Calculated properties

DFT (r2SCAN) gives a (100)-oriented surface of La₂YSi₂ (P4/mbm) (half a layer of Y termination above Si) an outer atoms move out from slab middle (Y) of -0.21 Å.

DFT (r2SCAN) gives SrSnO₃ (R3̄) an electron Frohlich coupling of 1.74, an electron polaron binding of 108 meV, an electron polaron mass of 0.52 m_e, a hole Frohlich coupling of 4.70, a hole polaron binding of 307 meV and a mean longitudinal polar phonon of 61 meV.

DFT (r2SCAN) predicts that ScTi2Zn3 (P4/mmm) has an absorption of a small sphere in water (400 to 700 nm) of 16 μm²/μm³ and an absorption of a small sphere in water (700 to 1350 nm) of 4.6 μm²/μm³.

DFT-PBEsol predicts that ordered Si₀.₅Ge₀.₅C (Cm) has an energy of mixing from SiC and GeC in the P63mc structure of 6.131 meV/atom.

r2SCAN+rVV10 with HSE06 band edges gives Mn on Ca's site in SrCa3Te4 (Cmmm) (site 2b at 0.5 0 0) a transition level above valence band (+1/0) of 0.05 eV and a transition level below conduction band (+1/0) of 2.26 eV.

hybrid DFT (HSE06) predicts that Al₅N₂P₂Sb (I4̄m2) has a theoretical band gap of 0.00 eV.

DFT (r2SCAN) gives Ba2CuAlF9 (P21) a magnetisation of 0.064 T.

DFT (r2SCAN) predicts that FeCoGa₂ (I4/mmm) has a nearest neighbours (Co–Ga) of 2.52 Å and a nearest neighbours (Fe–Ga) of 2.52 Å.

DFT-PBEsol gives MgZnIn (P-62m) a volume of 19.7 Å³ per atom.

DFT-PBEsol predicts that ScCu₂O₄ (I4₁/a) has a formation energy of -1.68 eV per atom.

HSEsol predicts that a (112̄0)-oriented surface of CsGeSbBr₆ (P312) (3.6 Å film) has a surface electron affinity of 3.50 eV.

DFT (r2SCAN) gives Cu₃Ag (C2/m) an interband ε2 (0.5 eV) of 27, an interband ε2 (0.75 eV) of 6.6, an interband ε2 (1 eV) of 2.5, an interband ε2 (1.25 eV) of 1.2, an interband ε2 (1.5 eV) of 0.74 and an interband ε2 (2 eV) of 5.6.

DFT (r2SCAN) gives PtP₂ (Pnnm) a vibrational free energy (50 K) of 56 meV/atom, a vibrational free energy (100 K) of 54 meV/atom, a vibrational free energy (200 K) of 45 meV/atom, a vibrational free energy (298 K) of 27 meV/atom, a vibrational free energy (600 K) of -66 meV/atom and a vibrational free energy (1000 K) of -247 meV/atom.

hybrid DFT (HSE06) gives CaMn₂(P₂O₇)₂ (P1) a theoretical least direct gap of 2.97 eV.

DFT (r2SCAN) gives CrMnFe (P3m1) a formation energy of 0.19 eV per atom.

PET-OMat-S+D3(BJ) (machine-learned potential) predicts that NbAs₂ (C2/m) has a volume of 17.8 Å³ per atom. In the lab, it shows a volume of 18.01 Å³/atom (295 K, diffraction).

DFT (r2SCAN) predicts that Pb₃CdSe₄ (R3̄m) has a theoretical band gap of 0.81 eV.

DFT (r2SCAN) predicts that CsSb₂F₇ (C2/c) has an elastic constant (C44) of 9.0 GPa, an elastic constant (C55) of 15.7 GPa, an elastic constant (C66) of 5.7 GPa, an elastic constant (C15) of -9.8 GPa, an elastic constant (C25) of -0.6 GPa and an elastic constant (C35) of -12.8 GPa.

DFT (r2SCAN) gives Cu₂In₂Sb (P3̄m1) a density of 7.660 g/cm³, a mean distance to the nearest neighbour of 2.711 Å, a lattice constant a of 4.282 Å, a lattice constant c of 6.531 Å and a mean distance from the Cu site to its 7 nearest neighbours of 2.762 Å.

hybrid DFT (HSE06) predicts that a substitutional Pt atom neighboring a substitutional S atom in diamond cubic Si has a binding energy (positive if they attract) (Pt_Si(0) + S_Si(+2) → Pt_Si–S_Si(+2)) of 1.28 eV, a binding energy (positive if they attract) (Pt_Si(0) + S_Si(+1) → Pt_Si–S_Si(+1)) of 1.53 eV, a binding energy (positive if they attract) (Pt_Si(-1) + S_Si(+1) → Pt_Si–S_Si(0)) of 1.69 eV and a binding energy (positive if they attract) (Pt_Si(-1) + S_Si(0) + e⁻ → Pt_Si–S_Si(-2)) of 1.68 eV.

DFT (r2SCAN) predicts that Zr₃Pt₂AuAl₃ (P6̄2m) has an interband ε2 (0.5 eV) of 47, an interband ε2 (0.75 eV) of 31, an interband ε2 (1 eV) of 31, an interband ε2 (1.25 eV) of 33, an interband ε2 (1.5 eV) of 34 and an interband ε2 (2 eV) of 23.

DFT-PBEsol gives SrAg₂Zn₂ (I4/mmm) a volume of 20.9 Å³ per atom.

r2SCAN+rVV10 predicts that CaB2N2H10 (C2) has a mean phonon frequency (Ca) of 176 cm-1, a mean phonon frequency (B) of 654 cm-1, a mean phonon frequency (N) of 557 cm-1 and a mean phonon frequency (H) of 1496 cm-1.

DFT (r2SCAN) gives MnNi₅ (Cmmm) a bulk modulus of 197 GPa.